Formula	Symmetry	System	Theory	Result	experiment
parakeldyshite (Na2ZrSi2O7)	P-1	electrons	r²SCAN+SOC	Seebeck coefficient at 900 K and a carrier concentration of 1e+18 cm⁻³ -716 μV K⁻¹; Seebeck coefficient at 900 K and a carrier concentration of 1e+19 cm⁻³ -518 μV K⁻¹; Seebeck coefficient at 900 K and a carrier concentration of 1e+20 cm⁻³ -323 μV K⁻¹; Seebeck coefficient at 900 K and a carrier concentration of 1e+21 cm⁻³ -151 μV K⁻¹	-
NaU2Se6	Immm	-	r²SCAN+rVV10	mean Bader atomic volume of sodium 10.1 Å^3; mean Bader atomic volume of uranium 19.7 Å^3; mean Bader atomic volume of selenium 29.7 Å^3	-
monoclinic Al4SiO8	C2/m	N at the O position, on the 4i (0.36, 0, 0.54) site	r²SCAN with HSE06 band edges	ZPL (e⁻ capture at q = 0) 4.57 eV; dFC (electron capture, initial charge state 0) 1.67 eV; ⟨ħω⟩ (e⁻ capture, initial q = 0) 78 meV; lower bound on the HR factor for electron capture at charge 0 21.6; emission maximum assuming radiative electron capture by a center of charge 0 2.90 eV	-
monoclinic barium strontium telluride (BaSr5Te6)	C2/m	300 K	r²SCAN+rVV10	50% quantile of the κL-weighted phonon frequency distribution for a 100 nm grain size 59 cm^-1; 90% quantile of the κL-weighted phonon frequency distribution for a 100 nm grain size 90 cm^-1	-
tetragonal barium indium oxide (Ba11In6O3)	I4/mcm	-	DFT (r2SCAN)	5p orbital population per Ba atom (occupied states) 5.9; barycentre of the filled part of the Ba 5p band referenced to the Fermi energy -14.02 eV; 5s orbital population per In atom (occupied states) 1.5; barycentre of the filled part of the In 5s band referenced to the Fermi energy -4.94 eV; 5p orbital population per In atom (occupied states) 2.9; barycentre of the filled part of the In 5p band referenced to the Fermi energy -0.86 eV	-
CaPt3Al2	P6/mmm	-	DFT (r2SCAN)	density 10.67 g cm⁻³; energy above the lowest-energy combination of other phases 9 meV/atom; cohesive energy 5.50 eV/atom; electronic density of states at the Fermi level N(EF) 0.21 per eV per atom	-
alamosite (PbSiO3)	-	-	DFT (r2SCAN)	a-axis length 11.235 Å; unit-cell edge length b 7.052 Å; cell length c 13.020 Å; unit-cell angle β 119.77 deg	a = 11.195, b = 7.037 Å (single crystal, single-crystal X-ray diffraction, on the paper's own axes)
Pt2Cu3	P42/m	-	MEAM (force field)	compression modulus 174 GPa	-